Calculated properties

Compound, Symmetry, Case, observed, Method, Remark, Result
TaWNi2B2, P21/m, -, -, r2SCAN meta-GGA, -, energy of formation -0.52 eV/atom
hexagonal ZnNaP, P6₃/mmc, -, -, DD-r2SCANH with spin-orbit coupling, -, excess of the least direct gap over the band gap by DD-r2SCANH 0.00 eV
wurtzite BP, P63mc, -1% biaxial strain in the (0001) plane, "unstrained BP (zinc blende, F-43m): highest zone-centre phonon = 794 cm⁻¹ (300 K, Raman scattering)", PET-OMAD-S (machine-learned potential), without LO-TO splitting, top optical phonon 806 cm-1
orthorhombic SrLiP, Pnma, -, -, r2SCAN+rVV10, -, density 3.24 g/cm³; energy above competing phases -68 meV/atom; cohesive energy 3.53 eV/atom
tetragonal Au₂Lu, I4/mmm, -, -, isotropic Eliashberg theory in PBEsol, -, superconducting temperature by isotropic Eliashberg theory 0.0 K
tetragonal TiPbO₃, -, -, -, HSE06 hybrid DFT, -, calculated least direct gap 3.98 eV
rhombohedral AlInPAs, R3m, "Si_In, site fraction 1/7", -, PBEsol+D3(BJ), doubtful: it includes the strain energy of another functional's geometry, substitution energy 0.64 eV
Ti2ZnC, P63/mmc, -, -, "phonons alone in r2SCAN, at 300 K", -, mean free path of electrons at 300 K in r2SCAN 5.0 nm